First-principles data

DFT (PBEsol) gives TaRuNiAl [P4mm] a lowest Γ-point phonon frequency excluding acoustic modes (imaginary reported as negative) of 134.1 cm-1.
r2SCAN meta-GGA predicts that BaAg2Sn2 [I4/mmm] has a modulus of elasticity in shear of 19 GPa and a Young's modulus E of 50 GPa.
r2SCAN+rVV10 predicts that CsPCl6 [R-3] has a mass density of 2.97 g cm⁻³ and a cohesive energy E_c of 2.73 eV/atom.
a calculation of effective masses (r2SCAN on HSE06's structure, without spin-orbit coupling) predicts that CsYZnSe3 [Cmcm] has an averaged hole mass from the r2SCAN meta-GGA of 0.75 m_0, an electron density-of-states effective mass of 0.84 m_0, an electron effective mass in the lightest direction of 0.30 m_0, a maximum directional electron effective mass of 2.38 m_0, an energy of the next band above the CBM at the same k-point, relative to the CBM of 0.44 eV and a hole DOS mass of 1.33 m_0.
vdW-DF-cx predicts that a sheet of GaS (two layers, parallel, S over S) has an ionisation energy of 6.2 eV.
r2SCAN+U gives Li2VIO7 [P1] a mass density of 4.00 g cm⁻³.
r2SCAN meta-GGA gives NbIBr3 [C2/m] an E_f of -0.9 eV/atom.
r2SCAN+rVV10 gives Pb(AsF6)F2 [C2/m] a mass density of 4.87 g cm⁻³, a decomposition energy ΔE_d (compound minus competing phases) of 26 meV/atom and a cohesive energy E_c of 3.62 eV/atom.
r2SCAN meta-GGA predicts that W4P [P-4m2] has a mass density of 16.58 g cm⁻³, a decomposition energy ΔE_d (compound minus competing phases) of 74 meV/atom, a cohesive energy E_c of 7.15 eV/atom and a density of states at the Fermi level of 0.49 per eV per atom.
CHGNet 0.3.0 (machine-learned potential) gives alpha-GeTe (+3% biaxial strain in the (11-20) plane) (remark: doubtful) a lowest Γ-point phonon frequency excluding acoustic modes (imaginary reported as negative) of 53.41 cm-1.
r2SCAN+rVV10 predicts that BaHgSe2 [Pbcm] has a theoretical E_g (direct) of 1.07 eV. As measured, BaHgSe2 (Pmc21) has a band gap of 1.56 eV (optical diffuse reflectance spectroscopy).
DFT (PBEsol) predicts that InAlAsP [Pmm2] has a theoretical minimum direct band gap of 1.028 eV.
r2SCAN+rVV10 predicts that BiTeCl [Pnma] has a mass density of 6.30 g cm⁻³, a decomposition energy ΔE_d (compound minus competing phases) of 59 meV/atom and a cohesive energy E_c of 2.78 eV/atom.
DFT (PBEsol) gives B2AlN3 [I-4m2] (remark: doubtful) a harmonic mean of the directional hole effective masses of 0.781 m_0.
DFT (PBEsol) predicts that AlB2-type ZrB2 [P6/mmm] has a lattice parameter a of 3.154 Å, a c lattice constant of 3.508 Å, a mass density of 6.199 g cm⁻³, a mean nearest-neighbour distance of 2.057 Å, a smallest first-neighbour distance of boron of 1.821 Å and a maximum distance from B to its first-shell neighbors of 1.821 Å. In the lab, it shows a = 3.17 Å (AlB2 type) and a density of 6.08 g/cm³.
r2SCAN meta-GGA predicts that ZrCd [Pmma] has a magnetic moment per atom of 0.0 μ_B/atom.
r2SCAN meta-GGA predicts that TaMoO4 [P2/c] has a magnetic moment per atom of 0.0 μ_B/atom.
HSE06+D3 gives InGaSeS [P-3m1] a theoretical E_g (direct) of 1.71 eV, a mass density of 5.00 g cm⁻³ and a decomposition energy ΔE_d (compound minus competing phases) of 41 meV/atom.
DFT (PBE) predicts that SiC [Cmc2_1] has an E_f of -0.2 eV/atom. Experiment gives SiC (phase not stated) a formation enthalpy of -15 kcal/mol (298 K).
r2SCAN meta-GGA gives MgIr2Al [P4/mmm] a 300 K resistivity of 8-nm-wide square nanowires calculated with the r²SCAN functional of 9.1 μΩ-cm.
HSE06 hybrid DFT gives Si2O3 [R-3c] a static k value of 5.
r2SCAN meta-GGA gives LaTh2NiSi [Amm2] a mass density of 8.57 g cm⁻³, a decomposition energy ΔE_d (compound minus competing phases) of 75 meV/atom, a cohesive energy E_c of 5.47 eV/atom and a density of states at the Fermi level of 0.84 per eV per atom.
r2SCAN meta-GGA predicts that Li3Pd2 [R-3m] has an atomic volume of 14 A^3/atom.
GFN1-xTB (tight binding) gives wurtzite GaN (+1.6% biaxial strain in the (11-20) plane) an atomic volume of 13 A^3/atom. In the lab, unstrained GaN (P63mc) shows a volume of 11.52 Å³/atom (diffraction).